Within r2SCAN meta-GGA, Pt9Pd2Ir in #123 is found to have a calculated SOC-corrected band gap of 0.00 eV.
zinc blende AlAs in #216 (+1.5% biaxial strain parallel to (110)) was studied in DFT (PBEsol), where its lowest zone-centre optic mode frequency (negative when imaginary) equals 342.2 1/cm, its average κL at 300 K equals 68.93 W/mK and its Tr(κL)/3 at 300 K with zero isotopic mass variance equals 68.93 W/mK. In the lab, unstrained AlAs (F-43m) shows a thermal conductivity of 0.8 W/(cm K) (300 K).
Within r2SCAN meta-GGA, CuYSrSe2S in #63 is found to have a compression modulus of 58 GPa.
Within r2SCAN meta-GGA, a (100)-oriented tetragonal ReFeSr2O6 surface (t_film = 11.0 Å) (remark: doubtful) is found to have an E_vac − E_VBM of 3.93 eV.
CaSrBa2Se4 in #10 (T/K = 300) was studied in r²SCAN+rVV10, where its phonon thermal conductivity along the a axis equals 4.6 W/mK, its κph ∥ b equals 5.2 W/mK and its lattice thermal conductivity κl in the c direction equals 4.6 W/mK.
ScMg2Ca4NaS8 in #12 was studied in r2SCAN meta-GGA, where its ρ equals 2.65 g/cm³, its energy above the convex hull of competing phases equals 31 meV/atom and its cohesive energy (E_coh) equals 4.65 eV per atom.
HfBa2O2S2 in #139 was studied in r2SCAN meta-GGA, where its modulus of the hafnium nuclear quadrupole coupling e²Qq/h equals 1153 MHz, its highest NQR transition frequency for Hf equals 247 MHz, its electric field gradient (EFG) Vzz at oxygen nuclei equals 1.04 ×10²¹ V/m², its ηQ(O) equals 0.97, its modulus of the oxygen nuclear quadrupole coupling e²Qq/h equals 0.646 MHz and its highest NQR transition frequency for O equals 0.172 MHz.
ScAlGe in Cmcm was studied in r2SCAN meta-GGA, where its electric field gradient (EFG) Vzz at scandium nuclei equals 0.52 ×10²¹ V/m², its ηQ(Sc) equals 0.66, its modulus of the scandium nuclear quadrupole coupling e²Qq/h equals 2.76 MHz, its highest NQR transition frequency for Sc equals 0.565 MHz, its electric field gradient (EFG) Vzz at aluminum nuclei equals -1.90 ×10²¹ V/m² and its ηQ(Al) equals 0.29.
Within r²SCAN+rVV10, InCdPSe in #160 (T/K = 300) is found to have a lattice contribution to the thermal conductivity of 9.7 W/mK, a lattice thermal conductivity κ_pure of isotopically pure material of 9.8 W/mK, a lattice thermal conductivity including grain-boundary scattering (100 nm grains) of 4.4 W/mK, a thermal diffusivity due to phonons of 6.7 mm²/s, a volumetric heat capacity at constant volume of 1.44 MJ/(m³ K) and a heat-capacity-weighted anharmonic linewidth-to-frequency ratio in percent of 1.5.
Within PET-OMAD-S+D3(BJ) (machine-learned potential), CdAg2GeTe4 in #121 is found to have a compression modulus of 50 GPa.
A Cl dopant on a S site in Ag3RbS2 in #12 (Wyckoff position 4i (0.48, 0, 0.77), at the chemical potential limit that most favours the defect) was studied in r²SCAN with HSE06 band edges, where its formation energy for EF in the middle of the band gap equals 1.14 eV.
Within r2SCAN meta-GGA, Pd3Ca4 in #12 is found to have an imaginary part of the interband dielectric function at 0.5 eV of 53, an imaginary part of the interband dielectric function at 0.75 eV of 25, an imaginary part of the interband dielectric function at 1 eV of 18, an imaginary part of the interband dielectric function at 1.25 eV of 16, an imaginary part of the interband dielectric function at 1.5 eV of 14 and an imaginary part of the interband dielectric function at 2 eV of 6.5.
Within r²SCAN + spin-orbit coupling, electrons in MgAl2Si2 in P-3m1 (remark: The undoped crystal's own electrons and holes change the coefficient by 10 μV/K or more up to 10²⁰ per cm³ at 300 K, up to 10²¹ at 600 K and up to 10²¹ at 900 K, and the second set's often at heavier doping and lower temperature too. Those values hang on the overlap, and on giving electrons and holes the same relaxation time. r2SCAN can close a real gap. HSE06 gives these bands no gap) is found to have a thermoelectric power at 600 K and a carrier density of 1e+18 cm⁻³ of -29 μV/K, a thermoelectric power at 600 K and a carrier density of 1e+19 cm⁻³ of -29 μV/K, a thermoelectric power at 600 K and a carrier density of 1e+20 cm⁻³ of -33 μV/K and a thermoelectric power at 600 K and a carrier density of 1e+21 cm⁻³ of -52 μV/K.
VTi3Mg2S8 in #8 was studied in r2SCAN meta-GGA, where its compression modulus equals 82 GPa.
a (102)-oriented Pt3Fe5 surface in #123 was studied in r2SCAN meta-GGA, where its γ_surf equals 2.21 J m-2.
Within r2SCAN meta-GGA, Cu2MnAl Heusler alloy in Fm-3m is found to have a site-projected magnetic moment of Cu of 0.04 μB, a site-projected magnetic moment of Mn of 3.73 μB and a site-projected magnetic moment of Al of -0.07 μB. Experimentally, it has an ordered moment of 3.7 μB (for Mn, 77 K, neutron diffraction).
Within r2SCAN meta-GGA, Mo3Nb2Ti2 in #12 is found to have an imaginary part of the interband dielectric function at 0.5 eV of 114, an imaginary part of the interband dielectric function at 0.75 eV of 77, an imaginary part of the interband dielectric function at 1 eV of 55, an imaginary part of the interband dielectric function at 1.25 eV of 40, an imaginary part of the interband dielectric function at 1.5 eV of 36 and an imaginary part of the interband dielectric function at 2 eV of 27.
AlAgGeS4 in #1 was studied in DFT (PBEsol) (remark: doubtful: it relaxed to a cell whose proportions differ from the given one's by over 8%), where its calculated band gap Eg equals 0.15 eV.
MoCu2Br6 in #148 was studied in r²SCAN+rVV10, where its barrier height for layer gliding equals 2.19 meV/Å² and its interlayer sliding barrier (at the harder gap if there are two) equals 2.19 meV/Å².
Within r2SCAN meta-GGA, Zn3NiLa2Ge4 in #115 is found to have a nearest-neighbour bond length d(Zn–Ge) of 2.46 Å, a nearest-neighbour bond length d(Ni–Ge) of 2.50 Å and a nearest-neighbour bond length d(La–Ni) of 3.26 Å.
Within r2SCAN meta-GGA, Hg2K6O in #225 is found to have an unscreened Drude plasma energy of 2.28 eV, an energy of the lowest-lying plasmon of 2.64 eV, a width of the transparent region above the plasmon frequency of 0.21 eV, a plasmonic quality factor −ε1/ε2 at 633 nm of 2.2, a total solar absorptance of an opaque surface of 46 % and a fraction of daylight transmitted by a 10-nm-thick film of 86 %.
a (01-12)-oriented Ti12Zr6O surface in #166 was studied in r2SCAN meta-GGA, where its γ_surf equals 1.93 J m-2.
Within r2SCAN meta-GGA, alpha-cristobalite GeO2 in #92 (remark: signs depend on the cell's orientation) is found to have a d14 of 0.4 pC/N.
Within r2SCAN meta-GGA, AlPtPd in #194 is found to have an imaginary part of the interband dielectric function at 3 eV of 8.3 and an imaginary part of the interband dielectric function at 5 eV of 6.7.
Cu2MgLa in #166 was studied in r2SCAN meta-GGA, where its resistivity × MFP, worst axis equals 25.0 ×10⁻¹⁶ Ω m².
LuInSe2 in R3m was studied in vdW-DF, where its calculated band gap Eg equals 0.65 eV.
a (001)-oriented PtLu2 surface in #62 was studied in r2SCAN meta-GGA, where its work function Φ equals 2.98 eV.
N on O's site next to Zr on Sc's site in cubic Sc2O3 in Ia-3 was studied in HSE06 hybrid DFT (remark: shallow levels aren't counted), where its lowest stable net charge equals -2 e.
Within r2SCAN meta-GGA, AlMoB4 in #191 is found to have a lowest zone-centre optic mode frequency (negative when imaginary) of 143.9 1/cm.
Ni2SrTeO6 in #146 (T/K = 300) was studied in r²SCAN+U, where its cubic anharmonic force as a percentage of the harmonic force at classical thermal displacements equals 14, its 4ph percentage of the scattering rate of heat-carrying modes equals 5 and its percentage contribution of tunneling to thermal conductivity equals 5.
The (100) surface of IrIn2O6 in Pnnm (10.0 Å film) was studied in HSE06 hybrid DFT, where its density of states within about 0.2 eV of the Fermi energy equals 0.212 states/eV per atom.
Within r²SCAN+rVV10, BiScO2 in Fmm2 is found to have a ΔEf of -2.65 eV per atom.